DFT results

MoFePt4 (space group C2/m) was studied in r2SCAN, where its shear modulus G equals 112 GPa, its modulus of elasticity equals 293 GPa, its Poisson coefficient equals 0.31, its crystallographic density Dx equals 17.4 g/cm³, its bulk modulus equals 259 GPa and its universal elastic anisotropy (AU) equals 0.72.
Within r2SCAN, Sc4ZrO (space group C2/c) is found to have a shear modulus G of 48.0 GPa, a modulus of elasticity of 121 GPa, a Poisson coefficient of 0.26, a crystallographic density Dx of 3.99 g/cm³, a bulk modulus of 84.1 GPa and a universal elastic anisotropy (AU) of 0.06.
Ca2Ir3Si (space group R-3m) was studied in r2SCAN, where its shear modulus G equals 65.7 GPa, its modulus of elasticity equals 173 GPa, its Poisson coefficient equals 0.32, its crystallographic density Dx equals 11 g/cm³, its bulk modulus equals 160 GPa and its universal elastic anisotropy (AU) equals 0.42.
Zr3RuIr2Ga3 (space group P-62m) was studied in r2SCAN, where its shear modulus G equals 74.4 GPa, its modulus of elasticity equals 196 GPa, its Poisson coefficient equals 0.32, its crystallographic density Dx equals 10.6 g/cm³, its bulk modulus equals 174 GPa and its universal elastic anisotropy (AU) equals 0.22.
Within r2SCAN, Rb2Mg(H2P2O7)2·2H2O (space group P-1) is found to have a shear modulus G of 12.9 GPa, a modulus of elasticity of 32.8 GPa, a Poisson coefficient of 0.27, a crystallographic density Dx of 2.61 g/cm³, a bulk modulus of 22.1 GPa and a universal elastic anisotropy (AU) of 2.2.
Within r2SCAN, Sc3NiRh2Sn3 (space group P-62m) is found to have a shear modulus G of 59.2 GPa, a modulus of elasticity of 154 GPa, a Poisson coefficient of 0.30, a crystallographic density Dx of 7.68 g/cm³, a bulk modulus of 123 GPa and a universal elastic anisotropy (AU) of 0.41.
BaAu2Zn3 (space group C2/m) was studied in r2SCAN, where its shear modulus G equals 14.9 GPa, its modulus of elasticity equals 41.4 GPa, its Poisson coefficient equals 0.39, its crystallographic density Dx equals 9.25 g/cm³, its bulk modulus equals 58.9 GPa and its universal elastic anisotropy (AU) equals 3.8.
MgBeSi2P4 (space group I-4) was studied in r²SCAN+rVV10, where its shear modulus G equals 51 GPa and its modulus of elasticity equals 129 GPa.
Ca2LaTaO6 (space group P21) was studied in r2SCAN, where its shear modulus G equals 66 GPa and its modulus of elasticity equals 171 GPa.
Fe3Ni12Ge (space group Im-3m) was studied in r2SCAN, where its shear modulus G equals 101 GPa and its modulus of elasticity equals 260 GPa.
Within r2SCAN, Cu2(SeO3)2·H2O (space group P21/c) is found to have a shear modulus G of 24.0 GPa, a modulus of elasticity of 61.2 GPa, a Poisson coefficient of 0.28, a crystallographic density Dx of 4.29 g/cm³, a bulk modulus of 40.5 GPa and a universal elastic anisotropy (AU) of 0.97.
MgNiAl3 (space group P21/m) was studied in r2SCAN, where its shear modulus G equals 46.0 GPa, its modulus of elasticity equals 117 GPa, its Poisson coefficient equals 0.28, its crystallographic density Dx equals 3.36 g/cm³, its bulk modulus equals 86.6 GPa and its universal elastic anisotropy (AU) equals 0.75.
AgAuZn6 (space group R-3) was studied in r2SCAN, where its shear modulus G equals 35.9 GPa, its modulus of elasticity equals 96.2 GPa, its Poisson coefficient equals 0.34, its crystallographic density Dx equals 9.57 g/cm³, its bulk modulus equals 101 GPa and its universal elastic anisotropy (AU) equals 0.34.
lithium hydrogen selenite (space group P212121) was studied in r2SCAN, where its shear modulus G equals 13.3 GPa, its modulus of elasticity equals 33.6 GPa, its Poisson coefficient equals 0.26, its crystallographic density Dx equals 3.03 g/cm³, its bulk modulus equals 22.8 GPa and its universal elastic anisotropy (AU) equals 0.73.
CaIr4Si3 (space group P4/mmm) was studied in r2SCAN, where its shear modulus G equals 89.2 GPa, its modulus of elasticity equals 230 GPa, its Poisson coefficient equals 0.29, its crystallographic density Dx equals 11.7 g/cm³, its bulk modulus equals 183 GPa and its universal elastic anisotropy (AU) equals 0.67.
ScNiAl (space group P-62m) was studied in r2SCAN, where its shear modulus G equals 31.8 GPa, its modulus of elasticity equals 87.4 GPa, its Poisson coefficient equals 0.38, its crystallographic density Dx equals 4.60 g/cm³, its bulk modulus equals 116 GPa and its universal elastic anisotropy (AU) equals 7.5.
In the lab, BaVS3 (hexagonal, P63/mmc) shows a density of 4.28 g/cm³ (X-ray diffraction). Within r2SCAN, barium vanadium sulfide (space group Cc) is found to have a shear modulus G of 19.4 GPa, a modulus of elasticity of 49.4 GPa, a Poisson coefficient of 0.27, a crystallographic density Dx of 3.98 g/cm³, a bulk modulus of 34.4 GPa and a universal elastic anisotropy (AU) of 1.1.
Cu8Zn (space group I4/mmm) was studied in r2SCAN, where its shear modulus G equals 54.7 GPa, its modulus of elasticity equals 147 GPa, its Poisson coefficient equals 0.34, its crystallographic density Dx equals 9.09 g/cm³, its bulk modulus equals 157 GPa and its universal elastic anisotropy (AU) equals 1.9.
CsVO(SO4)2 (space group P21/c) was studied in r2SCAN, where its shear modulus G equals 13.5 GPa, its modulus of elasticity equals 34.3 GPa, its Poisson coefficient equals 0.27, its crystallographic density Dx equals 3.18 g/cm³, its bulk modulus equals 23.8 GPa and its universal elastic anisotropy (AU) equals 1.0.
Y6WTe2 (space group P-62m) was studied in r²SCAN+rVV10, where its shear modulus G equals 34.3 GPa, its modulus of elasticity equals 86.4 GPa, its Poisson coefficient equals 0.26, its crystallographic density Dx equals 6.48 g/cm³, its bulk modulus equals 58.9 GPa and its universal elastic anisotropy (AU) equals 0.51.
In experiments on ZnO (Fm-3m), the density is 6.91 g/cm³ (rock salt) and the bulk modulus is 202.5 GPa (powder, 300 K, high-pressure X-ray diffraction). In experiments on ZnO (P63mc), the Young's modulus is 123 GPa. In experiments on ZnO (wurtzite, P63mc), the shear modulus is 46 GPa (Voigt average from measured single-crystal stiffnesses) and the Poisson's ratio is 0.353 (single crystal, 298 K, Hill average from single-crystal constants, ultrasonic pulse). Within r2SCAN, rock-salt ZnO (space group Fm-3m) is found to have a shear modulus G of 74.6 GPa, a modulus of elasticity of 198 GPa, a Poisson coefficient of 0.33, a crystallographic density Dx of 6.96 g/cm³, a bulk modulus of 193 GPa and a universal elastic anisotropy (AU) of 0.47.
Within r²SCAN+rVV10, Tl5Cu4Sc10S20 (space group P2/m) is found to have a shear modulus G of 31 GPa and a modulus of elasticity of 78 GPa.
WRh (space group P4/mmm) was studied in r2SCAN, where its shear modulus G equals 167 GPa and its modulus of elasticity equals 427 GPa.
Within r2SCAN, MgIr2In (space group Fm-3m) is found to have a shear modulus G of 91.4 GPa, a modulus of elasticity of 235 GPa, a Poisson coefficient of 0.29, a crystallographic density Dx of 13.8 g/cm³, a bulk modulus of 185 GPa and a universal elastic anisotropy (AU) of 0.46.
Within r²SCAN+rVV10, Ba2In5P5 (space group Pnma) is found to have a shear modulus G of 32.5 GPa, a modulus of elasticity of 80.9 GPa, a Poisson coefficient of 0.25, a crystallographic density Dx of 5.27 g/cm³, a bulk modulus of 52.6 GPa and a universal elastic anisotropy (AU) of 0.16.
Within r²SCAN+rVV10, Ag2Bi2Al2S3Cl8 (space group P-62c) is found to have a shear modulus G of 8.9 GPa, a modulus of elasticity of 23.8 GPa, a Poisson coefficient of 0.34, a crystallographic density Dx of 3.91 g/cm³, a bulk modulus of 24.0 GPa and a universal elastic anisotropy (AU) of 0.90.
Within r²SCAN+rVV10, Ga4TeSe3 (space group P63mc) is found to have a shear modulus G of 19.1 GPa, a modulus of elasticity of 47.5 GPa, a Poisson coefficient of 0.24, a crystallographic density Dx of 5.15 g/cm³, a bulk modulus of 25.7 GPa and a universal elastic anisotropy (AU) of 2.8.
CoAlO3 (space group R-3) was studied in r²SCAN+U, where its shear modulus G equals 161 GPa, its modulus of elasticity equals 401 GPa, its Poisson coefficient equals 0.25, its crystallographic density Dx equals 5.21 g/cm³, its bulk modulus equals 262 GPa and its universal elastic anisotropy (AU) equals 0.15.
Nb2V2W3 (space group C2/m) was studied in r2SCAN, where its shear modulus G equals 62.8 GPa, its modulus of elasticity equals 173 GPa, its Poisson coefficient equals 0.38, its crystallographic density Dx equals 12.6 g/cm³, its bulk modulus equals 231 GPa and its universal elastic anisotropy (AU) equals 0.68.
Within r2SCAN, NiPd (space group P4/mmm) is found to have a shear modulus G of 68 GPa and a modulus of elasticity of 183 GPa.
BaInAl (space group C2/m) was studied in r2SCAN, where its shear modulus G equals 28.3 GPa, its modulus of elasticity equals 67.5 GPa, its Poisson coefficient equals 0.19, its crystallographic density Dx equals 5.16 g/cm³, its bulk modulus equals 35.9 GPa and its universal elastic anisotropy (AU) equals 0.53.
Within r2SCAN, Sr2MnTe2F2 (space group P-4m2) is found to have a shear modulus G of 24.4 GPa, a modulus of elasticity of 62.6 GPa, a Poisson coefficient of 0.28, a crystallographic density Dx of 5.05 g/cm³, a bulk modulus of 47.1 GPa and a universal elastic anisotropy (AU) of 0.43.